magnesium metaborate (MgB2O4) (space group #142) by r2SCAN => mean atomic volume 15 Å³/atom
CaTe2 (space group #140) by LDA => mean atomic volume 29 Å³/atom
Sn7S2Se2Te3 (space group #166), -2.4% biaxial strain in the (0001) plane by PBEsol => mean atomic volume 27 Å³/atom
LaCuGa3 (space group #107) by MACE-MPA-0 (machine-learned potential) => mean atomic volume 20 Å³/atom; vs experiment: volume 19.17 Å³/atom (293 K, diffraction)
AgAl4GeSb3 (space group #215) by r²SCAN+D4 => mean atomic volume 26 Å³/atom
zinc aluminum selenide (ZnAl2Se4) (space group #111) by PBEsol => mean atomic volume 23 Å³/atom; vs experiment: ZnAl2Se4 (I-4): volume 23.58 Å³/atom (diffraction)
ordered In0.5Al0.5P0.5Sb0.5 (space group #8) by PET-OMAD-S (machine-learned potential) => mean atomic volume 27 Å³/atom
La4Ni3FeO12 (space group #2) by r²SCAN+U => mean atomic volume 12 Å³/atom
Ca2Si3O8 (space group C2/m), +0.5% biaxial strain in the (001) plane by r2SCAN => mean atomic volume 10 Å³/atom
Ca8GaGe2 (space group #12) by r2SCAN => mean atomic volume 31 Å³/atom
Cd2STe (space group R3m), R3m order with 38% unlike pairs by BEEF-vdW => mean atomic volume 32 Å³/atom
CdICl (space group #11) by r²SCAN+rVV10 => mean atomic volume 32 Å³/atom
In3Te3I (space group #62) by r²SCAN+rVV10 => mean atomic volume 36 Å³/atom; vs experiment: volume 35.72 Å³/atom (diffraction)
LaNi2Sb2 (space group C2/m) by r2SCAN => mean atomic volume 21 Å³/atom
CeZrMoO6 (space group P42nm) by r²SCAN+U => mean atomic volume 13 Å³/atom
GaSnSbSe5 (space group P-1) by r²SCAN+rVV10 => mean atomic volume 27 Å³/atom